| compound | symmetry | case | method | remark | result | experiment |
|---|---|---|---|---|---|---|
| Sc4GeSiN | No. 63 | - | r2SCAN | - | occupation n_3d per Sc atom 1.7; barycentre of the filled part of the Sc 3d band referenced to the Fermi energy -2.68 eV; occupation n_4s per Ge atom 1.5; barycentre of the filled part of the Ge 4s band referenced to the Fermi energy -8.84 eV; occupation n_4p per Ge atom 3.5; barycentre of the filled part of the Ge 4p band referenced to the Fermi energy -2.48 eV | - |
| zinc-blende AlAs | F-43m | vacancy of Al next to a vacancy of As | r2SCAN | - | E(2+/+) - E_VBM 0.07 eV; E(+/0) - E_VBM 0.40 eV; E(0/2−) - E_VBM 0.94 eV | - |
| La2Fe2Si2C | No. 12 | - | r2SCAN | The state that began with all its spins parallel has lost its moments, and lies 81 meV per spin above this order in r2SCAN, which is far less than parallel spins do in the model. So its spins don't follow the model, and none of these values can be relied on | asymptotic Curie temperature -987 K | - |
| Ca12Au5N2 | No. 12 | - | r2SCAN | - | volume per atom 27.9 Å^3/atom | - |
| CaCo2As2 | No. 129 | - | r2SCAN | - | bare plasma frequency ω_pl 2.94 eV; RMS Fermi velocity 3.42 ×10⁵ m/s; figure of merit ρ_0λ 22.4 ×10⁻¹⁶ Ω m²; minimum unscreened plasma frequency 1.88 eV; ħω_p (max) 3.35 eV; product of resistivity and electron mean free path along the most favourable axis 18.0 ×10⁻¹⁶ Ω m² | CaCo2As2 (I4/mmm): plasma energy 3.22 eV (single crystal, in the basal plane, 300 K, ab-plane reflectance) |
| Cu5Sc5O13 | No. 1 | (211)-oriented surface, O termination above 2 O and, on the other side, O termination above O and 3 O | r2SCAN | - | mean specific surface energy 0.93 J/m²; average tensile surface stress (τ_11 + τ_22)/2 1.4 N/m | - |
| NbPt6Ga | No. 123 | - | r2SCAN | - | volume per atom 15.3 Å^3/atom | - |
| Na2SnO3 (disodium tin trioxide) | No. 15 | - | r2SCAN | - | computed minimum direct band gap 3.48 eV | band gap 4.2 eV (powder, diffuse reflectance at room temperature) |
| PtIn | P63/mmc | - | r2SCAN | - | average Pt Bader charge -0.89 e; average In Bader charge 0.89 e | - |
| LaRuGa2 | Pnma | - | r2SCAN | - | shear modulus 40.8 GPa; Young's modulus 108 GPa; Poisson ratio (ν) 0.33; ρ 7.92 g/cm³; bulk modulus of elasticity 103 GPa; universal anisotropic index 0.93 | - |
| β-FeB | Pnma | - | r²SCAN+rVV10 | - | isotropic modulus of rigidity 167 GPa; tensile modulus (isotropic) 408 GPa; isotropic transverse contraction ratio 0.219; single-crystal elastic constant C11 364 GPa; single-crystal elastic constant C12 180 GPa; single-crystal elastic constant C13 127 GPa | Young's modulus 600 GPa (orthorhombic), Poisson's ratio 0.15 |
| Y2ScInN4 | Cmmm | -1% uniaxial strain along [010] | SevenNet-l3i5 (machine-learned potential) | - | min. optical phonon freq. at Γ (imag. as negative) 103.6 1/cm | - |
| PtI2 (platinous iodide) | No. 58 | temperature: 300 | r²SCAN+rVV10 | - | r2SCAN BTE lattice thermal conductivity along c at 300 K 5.61 W m-1 K-1 | - |
| MgPd8 | I4/mmm | - | r2SCAN | - | ε′(633 nm) -14; imaginary part of the dielectric function at 633 nm 19 | - |
| Sr2Ca2Sb2Se | No. 139 | - | r2SCAN | - | electron effective mass m* 0.30 m_0 | - |
| RbIn2UBr8 | No. 10 | - | r²SCAN+rVV10 | - | partial DOS of In 5s states at E_F per eV and In atom 0.88; partial DOS of In 5p states at E_F per eV and In atom 0.073; partial DOS of U 6d states at E_F per eV and U atom 0.12; partial DOS of U 5f states at E_F per eV and U atom 0.45; partial DOS of Br 4p states at E_F per eV and Br atom 0.20 | - |
| WNi9Al2 | No. 123 | - | r2SCAN | - | perceptual lightness L* 83; redness (a*) 1; b* 2; C* 2 | - |
| LiCu3HfSe4 | No. 215 | - | r²SCAN shifted to the HSE06 gap | - | refractive index extrapolated to infinite wavelength 2.49; electronic contribution to the dielectric constant 6.19; 589 nm refractive index 2.66; reciprocal dispersive power 10; threshold energy for direct absorption of 1 per micrometer 2.90 eV; computed excess of the optical onset over the energy gap 0.15 eV | - |
| Ga2TeS4 | No. 87 | V(Ga), Δμ at the growth limit of lowest defect ΔH_f | r²SCAN+rVV10 with HSE06 band edges | further charges may be stable | defect formation energy at mid-gap -0.07 eV | - |
| Ag2SiSe3 | No. 14 | - | HSE06 + spin-orbit coupling | - | intrinsic Seebeck coefficient along the direction of highest electrical conductivity at 900 K -813 μV K⁻¹; thermopower S at 900 K (undoped, direction of second-highest electrical conductivity) -762 μV K⁻¹; intrinsic Seebeck coefficient along the least conductive principal axis at 900 K -850 μV K⁻¹ | - |
| Cu2GaAlS4 | No. 1 | - | r2SCAN | - | formation energy from the elements -0.80 eV per atom | - |
| Sn2Se3S | No. 2 | CB electrons | HSE06 + spin-orbit coupling | - | maximum PF/τ at 300 K 8.4 ×10¹⁰ W/(m K² s); maximum PF/τ at 600 K 23 ×10¹⁰ W/(m K² s); maximum PF/τ at 900 K 38 ×10¹⁰ W/(m K² s) | - |
| Fr2BaZn3F12 | No. 166 | - | r2SCAN | - | magnitude of the Zn spin magnetic moment with spin-orbit coupling 0.22 μB; spin contribution to the total magnetic moment with SOC 1.98 μB per formula unit | - |
| Sr3CaS4 | No. 65 | for T = 600 K | r²SCAN+rVV10 | - | phonon frequency at which cumulative κ_lat reaches 50% of the total 54 1/cm; phonon frequency at which cumulative κ_lat reaches 90% of the total 137 1/cm | - |